formula & space group & case & theory & remark & result & measured \\
\hline
Al2 B3 N5 & Imm2 & at 6 GPa & r²SCAN & without LO-TO splitting & top zone-centre optical mode 1084 1/cm & - \\
Ba1 Co1 Te3 & P6$_3$/mmc & - & r²SCAN & - & theoretical VBM–CBM gap 0.00 eV & - \\
B2 Ir2 La1 N1 & I4/mmm & - & r²SCAN & - & absorptive part of the interband relative permittivity at 3 eV 16; absorptive part of the interband relative permittivity at 5 eV 9.2 & - \\
B1 Ca1 Ga1 O4 & Ccc2 & Si$_\text{Ga}$ defect & r2SCAN with HSE06 band edges & - & donor level (+/0) above E$_v$ 5.18 eV; donor level (+/0) below E$_c$ 0.68 eV & - \\
Mg2Al2Se3Te2 & P-3m1 & sheet, 1 layer & HISS & - & CBM effective mass 0.25 m₀ & - \\
Cr3Te2S2 & C2/m & - & r²SCAN & - & maximum ρλ over the transport axes 79.6 ×10⁻¹⁶ Ω m²; degree of spin polarization of the current 100 % & - \\
BaF3 & Pmmn & (001) surface, ending in 2 F over Ba, from the bulk band edges & r²SCAN & - & surface ionization potential 8.71 eV & - \\
Al2 As5 In3 & R3m & at 2 GPa & PBEsol & - & lowest zone-centre optic mode frequency (negative when imaginary) 31.62 1/cm & - \\
Bi1 O4 V1 & Pbcn & v$_\text{V}$ defect & r2SCAN with HSE06 band edges & further charges may be stable & number of singly occupied orbitals in the +3 charge state 2; number of singly occupied orbitals in the +2 charge state 1; number of singly occupied orbitals in the +1 charge state 0.00; number of singly occupied orbitals in the -1 charge state 2; number of singly occupied orbitals in the -5 charge state 0.00 & - \\
Pt3 Rh2 Ru1 & P2$_1$/m & - & r²SCAN & - & partial DOS of Ru 4d states at E$_F$ per eV and Ru atom 1.56; partial DOS of Rh 4d states at E$_F$ per eV and Rh atom 1.39; partial DOS of Pt 5d states at E$_F$ per eV and Pt atom 0.98 & - \\
P6$_4$22 TaSi$_2$(0001) grown on P6$_3$/mmc Mo$_2$GaC(0001) & - & - & r2SCAN+rVV10 & - & interface separation energy 5.20 J/m²; shortest interatomic distance across the interface 2.47 Å; work function difference (TaSi$_2$ minus Mo$_2$GaC) -0.51 eV & - \\
HfSnZrSe5Te & Cm & - & r²SCAN & - & electronic density of states near the Fermi level (within about 0.4 eV) 0.144 states/eV per atom & - \\
N2 Ni1 Th1 & I4/mcm & compare: mixture & PBEsol against the same mixture relaxed again & - & formation energy with respect to competing phases (PBEsol) 27 meV per atom & - \\
Ba1 Mo1 S4 & I4$_1$/a & - & PBEsol & - & enthalpy of formation -0.99 eV per atom & - \\
I3 Pb1 Tl1 & Cmcm & - & MS2 & - & theoretical direct band gap 2.36 eV & band gap = 2.25 eV (single crystal) \\
1L-HfSe$_2$/1L-MoTeSe & - & - & HSE06 with r2SCAN's spin-orbit shift & - & theoretical band gap of MoTeSe 1.59 eV; theoretical band gap of HfSe$_2$ 1.13 eV & - \\
InAs/Hg$_{0.3125}$Cd$_{0.6875}$S$_{0.375}$Se$_{0.625}$, pseudomorphic on InAs(110) & - & - & HSE06 + SOC & - & VBO (InAs relative to Hg$_{0.3125}$Cd$_{0.6875}$S$_{0.375}$Se$_{0.625}$) 0.722 eV; theoretical band gap of InAs 0.300 eV; theoretical band gap of Hg$_{0.3125}$Cd$_{0.6875}$S$_{0.375}$Se$_{0.625}$ 0.973 eV & - \\
La2 O13 P4 & C2/c & T/K = 300 & r²SCAN & - & cubic anharmonic force as a percentage of the harmonic force at classical thermal displacements 13 & - \\
K2Cu5(OH)4Cl8·2H2O & Pc & - & r2SCAN+U & - & E$_{hull}$ 1 meV per atom; density ρ 2.92 g cm⁻³ & - \\
Ag5 F8 In1 & C2/m & - & r²SCAN & - & single-crystal elastic constant C11 50.3 GPa; single-crystal elastic constant C12 34.7 GPa; single-crystal elastic constant C13 37.0 GPa; single-crystal elastic constant C22 93.6 GPa; single-crystal elastic constant C23 54.4 GPa; single-crystal elastic constant C33 75.3 GPa & - \\
θ-Al$_2$O$_3$ & C2/m & - & r²SCAN & - & elastic shear modulus 113 GPa; Young's modulus E 287 GPa; Poisson ratio (ν) 0.27; density ρ 3.62 g cm⁻³; bulk modulus of elasticity 204 GPa; A$_U$ 0.73 & density = 3.56 g/cm³ (θ, monoclinic); Al2O3 (corundum, R-3c): Young's modulus = 400 GPa, bulk modulus = 254 GPa (polycrystal, 298 K); Al2O3 (hexagonal, R-3c): Poisson's ratio = 0.26 (ceramic); Al2O3 (phase not stated): shear modulus = 155 GPa (300 K) \\
CoPd & P4/mmm & - & r²SCAN & - & local magnetic moment on Co 2.17 μB; local magnetic moment on Pd 0.37 μB & CoPd (phase not stated): ordered moment = 0.35 μB (for Pd, neutron diffraction); CoPd (phase not stated): ordered moment = 2 μB (for Co, neutron diffraction) \\
Hf3 Pd12 Zr1 & P4/mmm & - & r²SCAN & - & unscreened free-carrier plasma energy ħω_p 2.43 eV; unscreened plasma energy (minimum over polarisation directions) 2.23 eV; lowest plasmon frequency 9.72 eV; solar energy absorption of an opaque layer 46 %; light transmittance τ$_v$ of a 10 nm layer 9 %; width of the hyperbolic region 0.00 eV & - \\
Gd5 O12 Y3 & I2$_1$2$_1$2$_1$ & - & Boltzmann equation in the hybrid HSE06 & - & relative coherence contribution to the lattice thermal conductivity at 300 K (BTE, HSE06) 6.23 %; phonon ⟨Γ/ω⟩ at 300 K (HSE06, BTE) 1.62 % & - \\
rock-salt YSb & - & (111) slab, top layer a half-occupied layer of Sb, then Y & r2SCAN+rVV10 & - & surface energy σ 1.65 J/m² & - \\
O5 Ti1 Tl2 & Pbam & - & HSE06 & - & total magnetic moment per atom 0.00 μ_B/atom & - \\
Bi1 Sb3 Te6 & Cm & - & r2SCAN+rVV10 and r2SCAN & signs depend on the cell's orientation & piezoelectric strain coefficient d$_{11}$ -2.6 pC/N; piezoelectric strain coefficient d$_{12}$ 0.8 pC/N; piezoelectric strain coefficient d$_{13}$ -0.2 pC/N; piezoelectric strain coefficient d$_{15}$ 0.2 pC/N; piezoelectric strain coefficient d$_{24}$ -7.3 pC/N; piezoelectric strain coefficient d$_{26}$ -5.4 pC/N & - \\
LiSm4Ni & F-43m & (100) surface, no spin & r²SCAN & - & surface energy σ 0.96 J/m² & - \\
Hf1 O6 V4 & Pnma & - & r2SCAN+U & - & average volume per atom 11.0 Å3/atom & - \\
Si1 V12 Zn3 & Pmmm & - & r²SCAN & - & enthalpy of formation -0.13 eV per atom & - \\
BiI3-type FeCl$_3$ & - & (10$\bar{1}$4) slab, top layer FeCl$_2$, then Cl, from the bulk band edges & r2SCAN+U+rVV10 & - & surface ionization potential 8.46 eV & - \\
Ca1 Mg1 Sr1 Te3 & C2/c & - & r²SCAN & - & enthalpy of formation -1.61 eV per atom & - \\